Within SevenNet-l3i5 (machine-learned potential), ordered Mg$_{0.75}$Hg$_{0.25}$O (Cmmm, No. 65) (remark: without LO-TO splitting) is found to have a top zone-centre optical mode of 557 cm-1.
ordered Na$_{0.5}$Li$_{0.5}$GaCl$_{4}$ (I$\bar{4}$m2, No. 119) was studied in r²SCAN+rVV10 shifted to the HSE06 gap, where its ordinary refractive index at 589 nm equals 1.68 and its refractive index n in the crystallographic c direction at λ = 589 nm equals 1.74.
Within r²SCAN+D3(BJ), ThSe$_{2}$Cl$_{2}$ (C2/m, No. 12) is found to have an E$_{form}$ of -1.90 eV per atom.
Within r²SCAN+rVV10, BaCu$_{2}$O$_{2}$(101) [I4$_{1}$/amd] deposited on Ba$_{2}$ZnO$_{3}$(001) [C2/c] is found to have a work of separation W$_{sep}$ of 1.73 J m⁻², a shortest distance across the interface of 1.90 Å and an interfacial dipole energy of -0.676 eV.
Within r²SCAN shifted to the HSE06 gap, Th2PuN5 (C2/c) is found to have a calculated onset energy in excess of the band gap E$_{g}$ of 0.18 eV, an absorption threshold for vertical transitions at α = 10 μm⁻¹ of 1.87 eV, a 589 nm absorption coefficient due to k-conserving transitions of 17 per μm and an ideal solar cell efficiency η (thickness L = 0.5 μm, direct absorption) of 28.6 %.
Within DFT (r2SCAN), UNCl (P4/nmm, No. 129) is found to have a mean Bader basin volume V$_{Bader}$ of U of 18.3 Å3, a mean Bader basin volume V$_{Bader}$ of N of 11.9 Å3 and a mean Bader basin volume V$_{Bader}$ of Cl of 24.2 Å3.
Within AM05, skutterudite CoAs3 (Im-3) is found to have a V/N of 16.9 Å³ per atom. Experimentally, it has a volume of 17.26 Å³/atom (diffraction).
The Ca–vacancy complex (Ca$_\text{Al}$–Vac$_\text{Al}$) in AlN was studied in hybrid DFT (HSE06) (remark: Ca_Al–v_Al(-4) may not be converged; Ca_Al–v_Al can rearrange into a lower defect; v_Al can rearrange into a lower defect), where its association energy (isolated defects minus complex) for Fermi level at the conduction band minimum equals -0.68 eV.
Within r²SCAN+rVV10, NbNi$_{2}$CoAl$_{2}$ (Pmma, No. 51) is found to have an E$_{form}$ of -0.41 eV per atom.
Within r²SCAN+rVV10, Rb2LiGaBr6 (Fm-3m) is found to have a calculated smallest direct gap of 1.76 eV.
Within DFT (r2SCAN), GdAl (Cmcm, No. 63) is found to have an average Gd Bader charge of 1.08 e and an average Al Bader charge of -1.08 e.
SrGaTlS$_{4}$ (P4/nbm, No. 125) was studied in DFT (r2SCAN), where its lowest ω$_{opt}$(Γ) (< 0 if imaginary) equals 41.11 cm-1, its mean high-frequency relative permittivity equals 5.798, its orientationally averaged refractive index in the long-wavelength limit equals 2.408 and its double refraction (n$_{e}$ − n$_{o}$) equals 0.414.
Fm-3m Au(100) on Cmce Ba5Sb4(100) was studied in r²SCAN+rVV10 with HSE06 band edges (remark: this method failed a lab check: a barrier's change between two metals on one substrate), where its Schottky barrier to the conduction band equals 0.204 eV and its Schottky barrier to the valence band equals 0.510 eV.
Mobile holes (h⁺) in CaNbVO$_{6}$ (P$\bar{3}$1c, No. 163) was studied in r²SCAN + spin-orbit coupling, where its peak τ-scaled power factor σS²/τ at 300 K equals 21 ×10¹⁰ W/(m K² s), its peak τ-scaled power factor σS²/τ at 600 K equals 28 ×10¹⁰ W/(m K² s) and its peak τ-scaled power factor σS²/τ at 900 K equals 30 ×10¹⁰ W/(m K² s).
DyH$_{2}$(111) [Fm$\bar{3}$m] deposited on Al$_{2}$O$_{3}$(0001) [R$\bar{3}$c] was studied in r²SCAN+rVV10 (remark: this method failed a lab check: work of separation), where its work of separation W$_{sep}$ equals 1.06 J m⁻².
C15H17NO4 (P-1) was studied in r²SCAN+rVV10, where its average C Bader charge equals 0.18 e, its average H Bader charge equals 0.20 e, its average O Bader charge equals -1.26 e and its average N Bader charge equals -1.16 e.